Calculated properties

RbNiNpS3 [P21/m] by r2SCAN+rVV10 → volume 25.7 Å³/atom
Ca2 Ir1 Sn2 [C2/m, monoclinic] by r²SCAN → volume 25.4 Å³/atom
KNbS2 [P63/mmc] by r2SCAN+rVV10 → volume 19.9 Å³/atom; vs expt.: volume 19.65 Å³/atom (diffraction)
C2 Cr2 V1 [Cmcm, orthorhombic] by r²SCAN → volume 9.6 Å³/atom; vs expt.: volume 9.27 Å³/atom (diffraction)
Hg2 Mg1 Te4 Zn1 [P-4m2, tetragonal] by HISS → volume 32.7 Å³/atom
AlGe2Sb [I-42d] by GGA-PBEsol → volume 26.3 Å³/atom
Ni6AlSe2 [I4mm] by GGA-PBEsol → volume 12.8 Å³/atom
Bi4Se3S3 [Pmc21] by r2SCAN+D4 → volume 26.8 Å³/atom
Sc5AsSe5 [C2/m] by r2SCAN+rVV10 → volume 21.7 Å³/atom
MgZn5Se4Te2 [P3m1] by PBEsol+D3 → volume 24.8 Å³/atom
Cr1 Nb5 [Cmmm, orthorhombic], -1% (001) biaxial strain by SevenNet-l3i5 (machine-learned potential) → volume 17.4 Å³/atom
Ga1 Hf1 Se1 [P4/nmm, tetragonal] by MACE-MPA-0 (machine-learned potential) → volume 19.0 Å³/atom
SrIn4Ga3 [P4/mmm] by r²SCAN → volume 25.0 Å³/atom
Ge1 Ir2 Sn1 [P-6m2, hexagonal], 1/1 SL by GGA-PBEsol → volume 17.7 Å³/atom
Ba2CaAs2 [Ibam] by r2SCAN+rVV10 → volume 35.2 Å³/atom
Lu2Ru1.25Ti0.75O7 [Fd-3m, cubic], disordered solid solution by r²SCAN → volume 11.5 Å³/atom
Ti1.167Nb3.833Te4 [I4/m, tetragonal], disordered solid solution by r²SCAN → volume 22.8 Å³/atom
Ca3SSe2 [P-3m1], at 2 GPa by optPBE-vdW → volume 24.6 Å³/atom
O4 Ti1 V1 [I-4m2, tetragonal], -1.5% (001) biaxial strain by r²SCAN → volume 11.0 Å³/atom
La3ZrO [Pm-3m] by GGA-PBEsol → volume 25.0 Å³/atom
Hf1 Nb1 Se2 Te2 [P-3m1, trigonal] by optB88-vdW → volume 26.4 Å³/atom
C2H5N7O4 [P2_1/c, monoclinic] by r2SCAN+rVV10 → volume 9.0 Å³/atom; vs expt.: volume 9.37 Å³/atom (153 K, diffraction)
stannane [I-43m, cubic] by r2SCAN+D3(BJ) (remark: doubtful: two programs disagree under rev-vdW-DF2) → volume 16.1 Å³/atom
Ca1 P2 Pd3 [C2/m, monoclinic] by r²SCAN → volume 16.6 Å³/atom